Simulation summary

Within r²SCAN shifted to the HSE06 gap, NaLiIrF6 in P-31c is found to have a calculated energy difference ΔE (absorption onset minus band gap) of 0.08 eV, an E_onset (direct absorption, α = 10/μm) of 5.43 eV, a linear absorption coefficient (direct transitions, 589 nm) of 0.00 per μm and a limiting efficiency of a 0.5-micrometre-thick solar cell based on the direct absorption spectrum of 5.9 %.
Within r²SCAN+rVV10 shifted to the HSE06 gap, RbOsBr6 in R-3m is found to have a calculated energy difference ΔE (absorption onset minus band gap) of 0.23 eV, an E_onset (direct absorption, α = 10/μm) of 1.81 eV, a linear absorption coefficient (direct transitions, 589 nm) of 32 per μm and a limiting efficiency of a 0.5-micrometre-thick solar cell based on the direct absorption spectrum of 25.6 %.
Within r²SCAN + SOC, electrons in VRuAs in F-43m (remark: The undoped crystal's own electrons and holes change the coefficient by 10 μV/K or more up to 10¹⁹ per cm³ at 600 K and up to 10²⁰ at 900 K, and the second set's often at heavier doping and lower temperature too. Those values hang on the gap, and on giving electrons and holes the same relaxation time. r2SCAN usually makes a gap too narrow. HSE06 gives these bands a gap of 1.08 eV) is found to have a Seebeck coefficient α for a doping density of 1e+18/cm³ at 600 K of -126 μV K⁻¹, a Seebeck coefficient α for a doping density of 1e+19/cm³ at 600 K of -366 μV K⁻¹, a Seebeck coefficient α for a doping density of 1e+20/cm³ at 600 K of -244 μV K⁻¹ and a Seebeck coefficient α for a doping density of 1e+21/cm³ at 600 K of -143 μV K⁻¹.
Within r²SCAN+rVV10 with HSE06 band edges, a film of cubic CaTe(100) on tetragonal CuGaS2(110) is found to have a valence-band offset (CaTe minus CuGaS2) of 0.327 eV and a conduction-band offset (CaTe minus CuGaS2) of 0.168 eV.
GaGeH3CO3 in R-3 was studied in r²SCAN+D4, where its magnetic moment equals 0.0 μB per atom.
C12H14Cl2N2OSZn in P-1 was studied in r²SCAN+rVV10, where its number of electrons in occupied 2p states per C atom equals 2.9, its centre of gravity of the occupied C 2p states with respect to the top of the valence band equals -4.92 eV, its number of electrons in occupied 2p states per O atom equals 4.9, its centre of gravity of the occupied O 2p states with respect to the top of the valence band equals -3.01 eV, its number of electrons in occupied 3p states per S atom equals 2.7 and its centre of gravity of the occupied S 3p states with respect to the top of the valence band equals -4.27 eV.
Within r2SCAN, Ba8InSn2 in Immm is found to have a local magnetic moment on In of -0.04 μB and a local magnetic moment on Sn of -0.05 μB.
Within r2SCAN, TaNi4CuZn2Al2 in R-3m is found to have a heat of formation of -0.4 eV atom⁻¹.
Within r²SCAN+rVV10, the RbFeS2 (001) surface in Immm (top layer Rb, then S) is found to have a sphere-integrated magnetic moment of the topmost iron atoms of 3.23 μB.
Within LDA, the Ni8Sn2Sb (001) surface in Immm (d_slab = 16.4 Å) is found to have a workfunction of 4.7 eV.
Sr2Pt5Si4 in Fmmm was studied in r2SCAN, where its number of electrons in occupied 5d states per Pt atom equals 9.0, its EF-referenced center of mass of the occupied Pt 5d partial DOS equals -4.34 eV, its number of electrons in occupied 3p states per Si atom equals 3.0 and its EF-referenced center of mass of the occupied Si 3p partial DOS equals -4.28 eV.
Cs2PdBr3Cl in Amm2 was studied in LC-ωPBE (remark: without LO-TO splitting), where its top zone-centre optical mode equals 313 cm⁻¹.
C17H17BrO5 in P2_1 was studied in r²SCAN+rVV10, where its E_above_hull equals 213 meV/atom, its cohesive energy per atom equals 4.93 eV atom⁻¹ and its crystallographic density Dx equals 1.69 g/cm^3.
ScCu4Al in F-43m was studied in SCAN+rVV10, where its heat of formation equals -0.4 eV atom⁻¹.
Within HSE06, Au2SnSb in R-3m (+0.75% (11-20) biaxial strain) is found to have a calculated band gap of 0.0 eV.
Within r2SCAN, Nb9Mn4Ge in I4/mcm is found to have a Nb-4d N(EF) per eV per Nb atom of 0.72, a Mn-3d N(EF) per eV per Mn atom of 0.54, a Ge-4s N(EF) per eV per Ge atom of 0.012 and a Ge-4p N(EF) per eV per Ge atom of 0.091.
Cs2HgSe2 in Pbam was studied in r²SCAN+rVV10, where its volume equals 40 Å³ per atom. Experimentally, Cs2HgSe2 (Pbam) has a volume of 39.83 Å³/atom (100 K, diffraction).
Within r²SCAN+rVV10, BiUSe4 in C2/m is found to have a highest spin moment in any atom-centred sphere of 1.37 μB.
Sr2ScSbO6 in R-3 was studied in LC-ωPBE, where its lowest optical-branch frequency at the BZ center (negative for an imaginary mode) equals 21.19 cm⁻¹.
The point defect Rb_i in RbIn5S8 in C2/m (growth conditions giving the lowest defect formation energy) was studied in r²SCAN with HSE06 band edges, where its defect formation energy E^f for a mid-gap Fermi level equals 1.97 eV.
The point defect Li_Zn in orthorhombic ZnSiN2 was studied in DD-RSH-CAM (remark: further charges may be stable), where its ε(-/0) − Ev equals 1.20 eV and its Ec − ε(-/0) equals 4.30 eV.
ordered Ga0.25Sc0.25In0.5N in C2/m was studied in r²SCAN+D3(BJ)-ATM, where its heat of formation equals -0.6 eV atom⁻¹.
Pd4AuIn in C2/m was studied in r2SCAN, where its principal EFG component Vzz at the In site equals 4.49 ×10²¹ V/m², its ηQ(In) equals 0.13, its magnitude of CQ(In) equals 83.8 MHz and its highest In NQR frequency equals 13.9 MHz.
The point defect Cl_S in LaAg3P2S8 in C2/c (8f site at (0.14, 0.25, 0.31), most favorable growth conditions for the defect) was studied in r²SCAN with HSE06 band edges (remark: further charges may be stable), where its defect formation energy E^f for a mid-gap Fermi level equals 1.53 eV.
ordered BeTe0.75Se0.25 in P-4m2 was studied in r2SCAN, where its stiffness coefficient c11 equals 131 GPa, its stiffness coefficient c12 equals 18.9 GPa, its stiffness coefficient c13 equals 41.2 GPa, its stiffness coefficient c33 equals 107 GPa, its stiffness coefficient c44 equals 55.3 GPa and its stiffness coefficient c66 equals 33.7 GPa.
Within r²SCAN shifted to the HSE06 gap, BiZnO2F in P4mm is found to have an E_onset (direct absorption, α = 1/μm) of 3.90 eV, a calculated energy difference ΔE (absorption onset minus band gap) of 1.29 eV, an E_onset (direct absorption, α = 10/μm) of 4.96 eV, a linear absorption coefficient (direct transitions, 589 nm) of 0.00 per μm and a limiting efficiency of a 0.5-micrometre-thick solar cell based on the direct absorption spectrum of 0.1 %.
Ta4BP in P4/mcc was studied in r2SCAN, where its G equals 142 GPa, its modulus of elasticity equals 357 GPa, its Poisson's ratio (μ) equals 0.26, its crystallographic density Dx equals 14.6 g/cm^3, its B equals 247 GPa and its universal anisotropy index (5G_V/GR + KV/KR − 6) equals 0.13.
BaCoRuGe2 in I-4m2 was studied in r2SCAN, where its G equals 43.0 GPa, its modulus of elasticity equals 106 GPa, its Poisson's ratio (μ) equals 0.23, its crystallographic density Dx equals 7.19 g/cm^3, its B equals 58.9 GPa and its universal anisotropy index (5G_V/GR + KV/KR − 6) equals 1.1.
Within r2SCAN, orthorhombic Ag2Se is found to have a volume of 20 Å³ per atom. When it is measured, the volume is 19.86 Å³/atom (290 K, diffraction).
BaCoRuO5 in P-1 was studied in r²SCAN+U shifted to the HSE06 gap, where its principal refractive index at 589 nm (axis inclined 23° to c) equals 2.87, its n(589 nm) at 32° from the a axis equals 3.15 and its refractive index n for 589 nm light polarised nearly perpendicular to (010) equals 3.34.
rock-salt ThN in Fm-3m was studied in Eliashberg theory (on r²SCAN's linear response, with PBEsol's spin-orbit correction), where its intrinsic coherence length ξ0 (r²SCAN, SOC-corrected where applicable) equals 67 nm, its r2SCAN λ⟨ω²⟩ with spin-orbit correction where applied equals 567 meV² and its ωln equals 20.6 meV.
Within r2SCAN, KCuMnSe3 in P21/m is found to have a crystallographic density Dx of 4.69 g/cm^3, an energy above the convex hull of competing phases of 16 meV/atom, a cohesive energy per atom of 3.39 eV atom⁻¹ and a total DOS at the Fermi energy of 0.39 per eV per atom.